Computed values

Compound  Symmetry  Case  Method  Remark  Result  experiment
HfSTe5Zr2  Cm, monoclinic  (001) plane strained biaxially by +0.5%  r2SCAN+D3(BJ)  -  a 15.10 Å; length of lattice vector b 3.929 Å; cell length c 9.556 Å; theoretical density 6.351 g cm⁻³; avg. NN distance r_NN 2.770 Å; min. Te–1NN distance 2.865 Å  -
Cu3NiPdSc  R3m, rhombohedral  (0001) plane strained biaxially by +1%  r2SCAN meta-GGA  -  a 4.861 Å; cell length c 11.77 Å; theoretical density 8.287 g cm⁻³; avg. NN distance r_NN 2.547 Å; min. Sc–1NN distance 2.809 Å; maximum first-shell Sc–neighbour separation r_max 2.970 Å  -
Ge3NaP3  Pmc21, orthorhombic  -  HSE06+D3  -  a 3.582 Å; length of lattice vector b 8.120 Å; cell length c 10.164 Å  a = 3.628, b = 8.407, c = 10.332 Å (93 K, diffraction, on the paper's own axes)
bcc Ba  -  -  revTPSS  -  a 4.977 Å  a = 5.01 Å (bcc, 298 K)
YScCSe  P-3m1  -  DFT (PBEsol)  -  a 3.595 Å; cell length c 12.67 Å; theoretical density 5.264 g cm⁻³; avg. NN distance r_NN 2.510 Å  -
antifluorite Be2C  -  -  vdW-DF3-opt2  -  a 4.315 Å  a = 4.342 Å (fluorite type)
Ag5SbS4  Cmc21  -  revPBE+D3  -  a 7.768 Å; length of lattice vector b 12.189 Å; cell length c 8.212 Å  a = 7.873, b = 12.467, c = 8.583 Å (diffraction, on the paper's own axes)
InP2Se6Tl  P-1, triclinic  -  revTPSS  -  a 6.492 Å; length of lattice vector b 7.777 Å; cell length c 12.200 Å; lattice angle α 101.75 °; β 93.55 °; unit-cell parameter γ 111.70 °  -
Al4As4CdS  R3m, rhombohedral  -  r2SCAN meta-GGA  -  a 4.029 Å; cell length c 49.66 Å; theoretical density 3.940 g cm⁻³; avg. NN distance r_NN 2.433 Å  -
Cu8Pt3  C2/m, monoclinic  -  r2SCAN meta-GGA  -  a 8.202 Å; length of lattice vector b 3.713 Å; cell length c 9.470 Å  -
MnPt3  P63/mmc  -  DFT (PBEsol)  -  a 5.465 Å; cell length c 4.511 Å; theoretical density 18.22 g cm⁻³; avg. NN distance r_NN 2.731 Å; minimum atomic pair distance r_min 2.731 Å  -
Co4GePtRu2Si4  I4mm, tetragonal  -  DFT (PBEsol)  -  a 3.947 Å; cell length c 18.09 Å; theoretical density 9.638 g cm⁻³; avg. NN distance r_NN 2.411 Å  -
B2 RhGa  Pm-3m  -  HSE06 hybrid DFT  -  a 2.999 Å  a = 3.003 Å (diffraction)
Ca3PtAl3Sn2  -  (10-10) film, about 12 Å thick (on the ordered crystal's own axes)  DFT (PBEsol)  -  a 4.379 Å; length of lattice vector b 7.224 Å; avg. NN distance r_NN 2.809 Å; z_max − z_min of the atomic positions 11.33 Å  -
BCCo2Dy  I4mm, tetragonal  -  DFT (PBEsol)  -  a 3.406 Å; cell length c 9.517 Å; theoretical density 9.120 g cm⁻³; avg. NN distance r_NN 2.112 Å; average distance between Dy and its 22 nearest neighbours 3.004 Å  -
Hf2RuZn  P4/mmm, tetragonal  -  r2SCAN meta-GGA  -  a 3.230 Å; cell length c 6.638 Å; theoretical density 12.55 g cm⁻³; avg. NN distance r_NN 2.811 Å; minimum atomic pair distance r_min 2.799 Å  -
Cu2MgO8V2  C2/m, monoclinic  Hf substituting for vanadium, substituted fraction x = 1/4  DFT (PBEsol)  not the ground state  a 10.15 Å; length of lattice vector b 5.718 Å; cell length c 6.310 Å; doped-site bond distance d_avg, averaged over the 4 nearest neighbours 2.013 Å; relative change in mean atomic volume 2.629 %  -
Pt3Se4Te2  Cm  at 4.5 GPa  rev-vdW-DF2  -  a 11.72 Å; length of lattice vector b 3.859 Å; cell length c 8.218 Å; theoretical density 10.34 g cm⁻³; avg. NN distance r_NN 2.567 Å  -
cubic antiperovskite Ca3OSn  -  -  r2SCAN meta-GGA  -  a 4.827 Å; theoretical density 3.765 g cm⁻³; avg. NN distance r_NN 2.613 Å; min. Sn–1NN distance 3.413 Å; maximum first-shell Sn–neighbour separation r_max 3.413 Å  a = 4.83 Å (cubic antiperovskite)
Al3GaIn3P7  Imm2, orthorhombic  Pb substituting for In (site 1 of 3), substituted fraction x = 1/6  r2SCAN meta-GGA  -  a 3.998 Å; length of lattice vector b 4.011 Å; cell length c 40.09 Å; doped-site bond distance d_avg, averaged over the 4 nearest neighbours 2.695 Å; relative change in mean atomic volume 1.566 %  -
alpha-O8P2Sr3  R-3m, rhombohedral  -  SCAN  -  a 5.364 Å; cell length c 19.756 Å  a = 5.378, c = 19.754 Å (diffraction)
AsBInN  R3m, rhombohedral  -  r2SCAN meta-GGA  -  a 3.469 Å; cell length c 17.20 Å; theoretical density 5.962 g cm⁻³; avg. NN distance r_NN 1.838 Å; min. In–1NN distance 2.171 Å; maximum first-shell In–neighbour separation r_max 2.171 Å  -
Co3Fe3Pd2  Fmmm, orthorhombic  -  DFT (PBEsol)  -  a 7.203 Å; length of lattice vector b 7.276 Å; cell length c 7.291 Å; theoretical density 9.686 g cm⁻³; avg. NN distance r_NN 2.560 Å  -
BrEuI  Pnma, orthorhombic  Cl substituting for Br, substituted fraction x = 1/8  DFT (PBEsol)  -  a 8.215 Å; length of lattice vector b 4.658 Å; cell length c 9.531 Å; doped-site bond distance d_avg, averaged over the 4 nearest neighbours 3.008 Å; relative change in mean atomic volume -0.889 %  -